DFT results

With r2SCAN+rVV10, we obtain for PtPb3Bi (#136) a calculated density of 12.60 g/cc, an energy relative to competing phases of 4 meV per atom, an atomisation energy per atom of 3.75 eV atom⁻¹ and an electronic DOS g(E_F) of 0.39 per eV per atom. In the lab, PtZn (P4/mmm) shows a volume of 14.40 Å³/atom (diffraction). With DFT (PBEsol), we obtain for L10 PtZn (#123) a cell volume per atom of 14.0 Å³/atom. Calculations on ScNi4As2 (#136) with DFT (PBE) yield a net magnetization of 0.00 Bohr magnetons per atom. Calculations on Zn4Fe4N7 (#216) with r2SCAN meta-GGA yield a highest magnetic moment on any atom of 3.15 μB, a J_s of 0.00 T, a Fermi-level spin polarization magnitude of 0.0 % and an energy of the lowest non-ferromagnetic order relative to the ferromagnetic state of -265 meV per magnetic atom. Calculations on SrOs2B2 (#70) with DFT (PBEsol) yield a calculated density of 10.72 g/cc and an electronic DOS g(E_F) of 0.64 per eV per atom. Calculations on ordered BeTe0.5S0.5 (#115) with AM05 (remark: doubtful: it includes the strain energy of another functional's geometry) yield a ΔH_mix relative to BeTe (F-43m) and BeS (F-43m) of 98.96 meV per atom. Calculations on CsLiMn2Sb2 (#107) with r2SCAN+rVV10 yield a calculated density of 4.91 g/cc and an atomisation energy per atom of 2.98 eV atom⁻¹. Calculations on LaIn2 (#194) with DFT-LDA yield a ΔE_f of -0.57 eV atom⁻¹.